| Formula | Space group | Case | Functional | Remark | Result | measured |
|---|---|---|---|---|---|---|
| Ti₂Te₂P | - | 2D sheet, bilayer, 180° twist, Te on top of Te | rev-vdW-DF2 | - | density of states within about 0.2 eV of the Fermi level 0.481 states/eV per atom | - |
| rhombohedral Bi | R-3m | - | DFT-r2SCAN | doubtful | density of states within about 0.2 eV of the Fermi level 0.064 states/eV per atom | - |
| tetragonal ZrTaC₂ | P4/mmm | - | DFT-PBE | - | density of states within about 0.2 eV of the Fermi level 0.286 states/eV per atom; mean Fermi velocity 7.432 10⁵ m/s | - |
| SnCu2 | I4/mmm | - | DFT-PBE | - | density of states within about 0.2 eV of the Fermi level 0.272 states/eV per atom; mean Fermi velocity 10.96 10⁵ m/s | - |
| TiNbC | P3m1 | - | DFT-PBEsol | - | density of states within about 0.2 eV of the Fermi level 0.968 states/eV per atom; mean Fermi velocity 2.630 10⁵ m/s; Drude plasma energy (mean over directions) 4.196 eV; Drude plasma energy (in the basal plane) 4.293 eV; Drude plasma energy (along c) 3.993 eV; resistivity times mean free path, ρλ (mean over directions) 8.542 10⁻¹⁶ Ω m² | - |
| NiAs-type rhodium monotelluride | - | - | r2SCAN+rVV10 | - | density of states within about 0.2 eV of the Fermi level 0.565 states/eV per atom; mean Fermi velocity 5.196 10⁵ m/s | - |
| tetragonal diplatinum silicide | - | applied [100]–[001] shear of +2.25% | DFT-PBEsol | - | density of states within about 0.2 eV of the Fermi level 0.249 states/eV per atom; mean Fermi velocity 10.47 10⁵ m/s; Drude plasma energy (mean over directions) 7.260 eV; resistivity times mean free path, ρλ (mean over directions) 10.74 10⁻¹⁶ Ω m²; energy relative to the unstrained cell 1.690 meV/atom; shear stress 1.518 GPa | - |
| VS2 | - | sheet, two layers, turned 180°, S over a hollow | DFT (LDA) | - | density of states within about 0.2 eV of the Fermi level 0.901 states/eV per atom; largest spin moment on one atom 0.001 μB | - |
| NbC | Cmcm | - | DFT-PBEsol | - | density of states within about 0.2 eV of the Fermi level 0.356 states/eV per atom; mean Fermi velocity 5.579 10⁵ m/s; Drude plasma energy (mean over directions) 5.313 eV; resistivity times mean free path, ρλ (mean over directions) 11.43 10⁻¹⁶ Ω m² | - |
| LaIn3 | Pm-3m | +3% uniaxial strain along [110] | DFT-PBEsol | - | density of states within about 0.2 eV of the Fermi level 0.524 states/eV per atom; Drude plasma energy (mean over directions) 5.662 eV; resistivity times mean free path, ρλ (mean over directions) 12.66 10⁻¹⁶ Ω m²; energy relative to the unstrained cell 6.028 meV/atom; uniaxial stress, positive in tension 2.297 GPa | - |
| hexagonal Au₂PdSn | P6̄m2 | - | DFT-r2SCAN | - | density of states within about 0.2 eV of the Fermi level 0.435 states/eV per atom; mean Fermi velocity 7.730 10⁵ m/s | - |
| fluorite-type LaH2 | Fm-3m | - | WC | - | density of states within about 0.2 eV of the Fermi level 0.319 states/eV per atom; mean Fermi velocity 5.065 10⁵ m/s | - |
| body-centered tetragonal indium | - | (001) biaxial strain, ε = +1% | DFT (LDA) | - | density of states within about 0.2 eV of the Fermi level 0.451 states/eV per atom; mean Fermi velocity 14.82 10⁵ m/s; Drude plasma energy (mean over directions) 10.45 eV; Drude plasma energy (in the basal plane) 10.55 eV; Drude plasma energy (along c) 10.23 eV; resistivity times mean free path, ρλ (mean over directions) 7.188 10⁻¹⁶ Ω m² | unstrained In (I4/mmm): plasma energy = 10.9 eV (unrestricted Drude plus two-Lorentz fit) |
| rock-salt SnAs | Fm-3m | at 3 GPa | optB88-vdW | - | density of states within about 0.2 eV of the Fermi level 0.335 states/eV per atom; mean Fermi velocity 14.22 10⁵ m/s | - |
| cubic lithium | Im3̄m | (001) biaxial strain, ε = +0.8% | DFT (LDA) | - | density of states within about 0.2 eV of the Fermi level 0.475 states/eV per atom; mean Fermi velocity 8.234 10⁵ m/s; Drude plasma energy (mean over directions) 6.854 eV; Drude plasma energy (in the basal plane) 6.847 eV; Drude plasma energy (along c) 6.866 eV; resistivity times mean free path, ρλ (mean over directions) 8.952 10⁻¹⁶ Ω m² | unstrained Li (Im-3m): plasma energy = 6.4 eV (by fitting optical data) |
| tetragonal PdNiSi₄ | P4/mmm | - | DFT-r2SCAN | - | density of states within about 0.2 eV of the Fermi level 0.293 states/eV per atom; Drude plasma energy (mean over directions) 5.425 eV; Drude plasma energy (in the basal plane) 5.240 eV; Drude plasma energy (along c) 5.778 eV; resistivity times mean free path, ρλ (mean over directions) 13.55 10⁻¹⁶ Ω m²; resistivity times mean free path, ρλ (in the basal plane) 14.89 10⁻¹⁶ Ω m² | - |
| tetragonal LiCu₄PBi₂ | P4/mmm | - | revTPSS | - | density of states within about 0.2 eV of the Fermi level 0.306 states/eV per atom | - |
| AuAl2 | Fm-3m | on the lattice of AuIn2 | DFT-PBEsol | - | density of states within about 0.2 eV of the Fermi level 0.379 states/eV per atom; mean Fermi velocity 9.847 10⁵ m/s; Drude plasma energy (mean over directions) 6.753 eV; resistivity times mean free path, ρλ (mean over directions) 11.89 10⁻¹⁶ Ω m² | - |
| trigonal MnZnOTe | P3m1 | (0001) plane strained biaxially by +2%, remaining dimensions unchanged | DFT-PBE | - | density of states within about 0.2 eV of the Fermi level 0.057 states/eV per atom; spin polarisation near the Fermi level 65.24 %; largest spin moment on one atom 4.452 μB; energy relative to the unstrained cell 6.009 meV/atom; mean in-plane stress, positive in tension 2.385 GPa | - |
| L12 CrPt₃ | Pm3̄m | - | optB88-vdW | - | density of states within about 0.2 eV of the Fermi level 1.318 states/eV per atom; spin polarisation near the Fermi level 55.10 %; largest spin moment on one atom 2.786 μB | ordered moment = 2.88 μB (for Cr, polarized neutron diffraction) |
| C11b TaNi₂ | - | under uniaxial strain of +1% in the [110] direction | DFT-PBEsol | - | density of states within about 0.2 eV of the Fermi level 0.435 states/eV per atom; mean Fermi velocity 4.196 10⁵ m/s; Drude plasma energy (mean over directions) 4.242 eV; resistivity times mean free path, ρλ (mean over directions) 12.95 10⁻¹⁶ Ω m²; energy relative to the unstrained cell 1.412 meV/atom; uniaxial stress, positive in tension 3.521 GPa | - |
| MoSiC2 | P63mc | - | DFT-PBE | - | density of states within about 0.2 eV of the Fermi level 0.342 states/eV per atom | - |
| cubic MoRu | Pm3̄m | - | DFT-PBE | - | density of states within about 0.2 eV of the Fermi level 1.943 states/eV per atom; mean Fermi velocity 3.363 10⁵ m/s; spin polarisation near the Fermi level 18.38 %; largest spin moment on one atom 0.348 μB | - |
| B2 YZn | Pm-3m | -2% biaxial strain in the (001) plane | DFT-PBEsol | - | density of states within about 0.2 eV of the Fermi level 1.129 states/eV per atom; mean Fermi velocity 2.838 10⁵ m/s; Drude plasma energy (mean over directions) 4.080 eV; Drude plasma energy (in the basal plane) 3.801 eV; Drude plasma energy (along c) 4.587 eV; resistivity times mean free path, ρλ (mean over directions) 11.00 10⁻¹⁶ Ω m² | - |
| iridium oxide | - | 2D sheet, 2L, θ = 180°, O aligned over a deeper O atom | LDA (VWN) | - | density of states within about 0.2 eV of the Fermi level 0.855 states/eV per atom | - |
| trigonal ordered Ta₀.₅Nb₀.₅C | P3̄m1 | - | DFT-r2SCAN | - | density of states within about 0.2 eV of the Fermi level 0.396 states/eV per atom; mean Fermi velocity 4.598 10⁵ m/s | - |
| cubic yttrium phosphide | Fm3̄m | - | rev-vdW-DF2 | - | density of states within about 0.2 eV of the Fermi level 0.105 states/eV per atom | - |
| Cu3Au-type ZrIr₃ | - | - | SCAN | - | density of states within about 0.2 eV of the Fermi level 0.620 states/eV per atom; mean Fermi velocity 5.441 10⁵ m/s | - |
| B2 TiRu | - | at p = 6 GPa | DFT-r2SCAN | - | density of states within about 0.2 eV of the Fermi level 0.239 states/eV per atom; mean Fermi velocity 6.902 10⁵ m/s | - |
| δ-TiCu | P4/mmm | - | DFT-r2SCAN | - | density of states within about 0.2 eV of the Fermi level 1.191 states/eV per atom; mean Fermi velocity 3.844 10⁵ m/s; elastic constant C11 113.0 GPa; elastic constant C12 152.3 GPa; elastic constant C13 128.8 GPa; elastic constant C33 194.1 GPa | - |
| Pt3Zn | Pm-3m | on the lattice of Pt3Sn | DFT-r2SCAN | - | density of states within about 0.2 eV of the Fermi level 0.973 states/eV per atom; mean Fermi velocity 4.105 10⁵ m/s; Drude plasma energy (mean over directions) 6.134 eV; resistivity times mean free path, ρλ (mean over directions) 6.728 10⁻¹⁶ Ω m² | - |
| monoclinic TiMo₃N₄ | P2/m | - | SCAN | - | density of states within about 0.2 eV of the Fermi level 0.414 states/eV per atom | - |